Crystal & Symmetry & System & Method & Remark & Calculated band gap [eV] & expt. \\
\hline
FrSeH & I4/m & - & HSE06 hybrid DFT & - & 3.71 & - \\
hcp Cu & P63/mmc & no spin & r2SCAN+rVV10 & - & 0.00 & Cu (Fm-3m): band gap 0 eV (a metal, no gap) \\
Y₄BaS₆ & Cmcm, No. 63 & - & HSE06 hybrid DFT & - & 0.00 & - \\
ScPdCuGe2 & I-4m2 & - & HSE06 hybrid DFT & - & 0.00 & - \\
γ′-GaSe & - & - & HSE06 hybrid DFT & - & 1.70 & GaSe (2H): band gap 2.1 eV (indirect) \\
C₂₀H₁₂F₂N₄O₄ & Cc, No. 9 & - & PBEsol0 & doubtful: the cells may differ in a second way, such as a distortion that only some of them made, so their differences needn't come from the stated change & 2.99 & - \\
CeNa₃Sb₂Te₆ & C2/m, No. 12 & - & HSE06 hybrid DFT & - & 1.88 & - \\
SnZnTl₂S₄ & I4̄2m, No. 121 & - & G0W0 with spin-orbit coupling & - & 1.56 & - \\
Tl3PaNp2S6 & C2/m & - & HSE06 hybrid DFT & - & 0.00 & - \\
In₂CdGeN₄ & I4̄2m, No. 121 & - & HSE06 hybrid DFT & - & 1.15 & - \\
C₁₁H₆N₂O & P2₁/c, No. 14 & - & r2SCAN+rVV10 & - & 2.96 & - \\
Ga4AlP5 & I-4m2 & at 3 GPa & r2SCAN meta-GGA & - & 1.80 & - \\
β-O & R3̄m, No. 166 & at 0.5 GPa & DFT-LDA & doubtful: the pseudopotential, basis or grid may have caused an error & 0.39 & - \\
TmTl₂CsCl₆ & R3, No. 146 & - & HSE06 hybrid DFT & 4f levels left out & 5.23 & - \\
Pd₈Mg & I4/mmm, No. 139 & (100) surface, 4.1 Å slab & r2SCAN+SOC & - & 0.00 & - \\
tetragonal BaC₂ & - & - & HSE06 hybrid DFT & - & 2.87 & - \\
CeMg2TiN4 & Pmn21 & - & HSE06 hybrid DFT & - & 2.76 & - \\
BaO₂ & Immm, No. 71 & - & DD-RSH-CAM & - & 5.89 & - \\
Ge₃SnC₄ & P6̄m2, No. 187 & - & DFT (PBEsol) & - & 0.72 & - \\
InGd₂ & P6₃/mmc, No. 194 & - & r2SCAN meta-GGA & - & 0.00 & - \\
Ba6Ge2NF & P21/c & - & HSE06 hybrid DFT & - & 0.79 & - \\
Y5N & R-3m & -2.25% uniaxial strain along [1-100] & DFT (PBEsol) & - & 0.00 & - \\
Te & R3̄, No. 148 & at 1 GPa & PBEsol+D3 & - & 0.46 & Te (P3121) at ambient pressure: band gap 0.34 eV (300 K) \\
CsRb2Br3 & P-3m1 & on the lattice of CsRb2Cl3 & HSE06 hybrid DFT & - & 5.77 & - \\
UTl₆O₁₂ & R3̄, No. 148 & - & HSE06 hybrid DFT & - & 1.42 & - \\
MoSSe & P3m1, No. 156 & - & DFT-LDA & - & 0.54 & MoSSe (P3m1): optical gap 1.68 eV (film, 1 layer, photoluminescence) \\
RhYCaGe₂ & C2/m, No. 12 & - & r2SCAN meta-GGA & - & 0.00 & - \\
CsNaSe & P42/mmc & - & r2SCAN meta-GGA & - & 1.35 & - \\
PuCe₂Cs₂S₆ & C2/m, No. 12 & - & HSE06 hybrid DFT & - & 0.89 & - \\
SnNiZr half-Heusler & - & - & r2SCAN+D3 & - & 0.63 & band gap 0.46 eV (activation of high-temperature resistivity) \\
TaInF₆ & Fm3̄m, No. 225 & - & HSE06 hybrid DFT & - & 4.89 & - \\
AgSbCl4 & C2/c & - & r2SCAN+rVV10 & - & 2.74 & - \\